Simulation summary

| compound | symmetry | method | result | experiment |
|---|---|---|---|---|
| barium strontium telluride Ba2SrTe3 | P-3m1, #164 | r2SCAN+rVV10 | bulk over shear modulus 1.70; longitudinal sound speed 3.46 km/s; transverse sound speed 1.99 km/s; mean sound speed 2.21 km/s; Debye temperature 191 K; minimum lattice thermal conductivity 0.35 W/(m K) | - |
| C8H7Co2O6P | Cc, #9 | r2SCAN+rVV10 | electron mass (along c) 18 m_e | - |
| orthorhombic GdFeO3 | - | HSE | calculated band gap 3.63 eV | band gap 2.21 eV (powder, UV-vis absorption) |
| stibnite Sb2S3 | - | PBEsol0 | calculated band gap 2.59 eV | band gap 1.62 eV |